At the PBE+D3 level, jacobsite (manganese ferrite) (remark: D3 may have made this false) shows a rigidity modulus μ of the isotropic aggregate of 48.5 GPa, an E_iso of 132 GPa, a Poisson's ratio of a randomly oriented polycrystal of 0.360, an elastic modulus C11 of 200 GPa, an elastic modulus C12 of 136 GPa and an elastic modulus C13 of 136 GPa.

According to rVV10, CuSe3Br [Pmna] has a rigidity modulus μ of the isotropic aggregate of 11.7 GPa, an E_iso of 30.3 GPa, a Poisson's ratio of a randomly oriented polycrystal of 0.293, an elastic modulus C11 of 72.2 GPa, an elastic modulus C12 of 13.8 GPa and an elastic modulus C13 of 24.1 GPa.

According to B3LYP, terbium phosphate (TbPO4) [I4_1/amd] has a rigidity modulus μ of the isotropic aggregate of 62.8 GPa, an E_iso of 164 GPa, a Poisson's ratio of a randomly oriented polycrystal of 0.305, an elastic modulus C11 of 257 GPa, an elastic modulus C12 of 26.3 GPa and an elastic modulus C13 of 94.5 GPa.

According to r²SCAN+D4, orthorhombic chrome carbide has a rigidity modulus μ of the isotropic aggregate of 170 GPa, an E_iso of 413 GPa, a Poisson's ratio of a randomly oriented polycrystal of 0.215, an elastic modulus C11 of 357 GPa, an elastic modulus C12 of 148 GPa and an elastic modulus C13 of 152 GPa. Experiment gives it a shear modulus of 182 GPa (polycrystal, ultrasonic interferometry), a Young's modulus of 373 GPa (orthorhombic, ceramic) and a Poisson's ratio of 0.22 (orthorhombic).

According to r²SCAN+D4, lithium metagermanate (Li2GeO3) [Cmc2_1] has a rigidity modulus μ of the isotropic aggregate of 45.2 GPa, an E_iso of 114 GPa, a Poisson's ratio of a randomly oriented polycrystal of 0.256, an elastic modulus C11 of 137 GPa, an elastic modulus C12 of 48.7 GPa and an elastic modulus C13 of 50.6 GPa.

At the vdW-DF3-opt2 level, hübnerite (manganese tungstate) shows a rigidity modulus μ of the isotropic aggregate of 59.8 GPa, an E_iso of 156 GPa, a Poisson's ratio of a randomly oriented polycrystal of 0.305, an elastic modulus C11 of 190 GPa, an elastic modulus C12 of 89.6 GPa and an elastic modulus C13 of 103 GPa.

At the LAK level, rutile cobalt(II) fluoride shows a rigidity modulus μ of the isotropic aggregate of 38.5 GPa, an E_iso of 104 GPa, a Poisson's ratio of a randomly oriented polycrystal of 0.352, an elastic modulus C11 of 138 GPa, an elastic modulus C12 of 108 GPa and an elastic modulus C13 of 92.4 GPa. Experiment gives CoF2 (P42/mnm) a shear modulus of 39.22 GPa (rutile, 298 K, Hill average from single-crystal elastic constants, resonance) and a Poisson's ratio of 0.347 (rutile, 298 K, Hill average from single-crystal elastic constants, ultrasonic pulse).

According to r²SCAN+D3, skutterudite cobalt triarsenide has a rigidity modulus μ of the isotropic aggregate of 100 GPa, an E_iso of 239 GPa, a Poisson's ratio of a randomly oriented polycrystal of 0.192, an elastic modulus C11 of 282 GPa, an elastic modulus C12 of 52.9 GPa and an elastic modulus C13 of 52.9 GPa.

According to rev-vdW-DF2, alpha-antimony telluride has a rigidity modulus μ of the isotropic aggregate of 22.0 GPa, an elastic modulus C11 of 74.6 GPa, an elastic modulus C12 of 17.9 GPa and an elastic modulus C13 of 23.5 GPa. In the lab, it shows a shear modulus of 18 GPa (polycrystal, 300 K, resonant ultrasound).

At the PBE+D3 level, hcp hafnium [P6_3/mmc] shows a rigidity modulus μ of the isotropic aggregate of 58.3 GPa, an E_iso of 149 GPa, a Poisson's ratio of a randomly oriented polycrystal of 0.279, an elastic modulus C11 of 190 GPa, an elastic modulus C12 of 71.9 GPa and an elastic modulus C13 of 70.1 GPa. As measured, Hf (P63/mmc) has a shear modulus of 55.8 GPa (hcp), a Young's modulus of 140 GPa (298 K), a Poisson's ratio of 0.26 (hcp, 298 K), a C11 of 181.1 GPa (single crystal, 300 K), a C12 of 77.2 GPa (hcp, single crystal, 298 K, contains 4.1 mass% Zr) and a C13 of 66 GPa (experimental value quoted from Landolt-Börnstein).

At the vdW-DF2 level, cuprous chromite (CuCrO2) [R-3m] shows a rigidity modulus μ of the isotropic aggregate of 54.6 GPa, an E_iso of 145 GPa, a Poisson's ratio of a randomly oriented polycrystal of 0.326, an elastic modulus C11 of 197 GPa, an elastic modulus C12 of 64.7 GPa and an elastic modulus C13 of 108 GPa. Experimentally, it has a C11 of 242 GPa (experimental value quoted from Aktas et al.).

At the rev-vdW-DF2 level, Ni3V2O8 [Cmce] shows a rigidity modulus μ of the isotropic aggregate of 64.5 GPa, an E_iso of 168 GPa, a Poisson's ratio of a randomly oriented polycrystal of 0.298, an elastic modulus C11 of 218 GPa, an elastic modulus C12 of 95.6 GPa and an elastic modulus C13 of 93.0 GPa.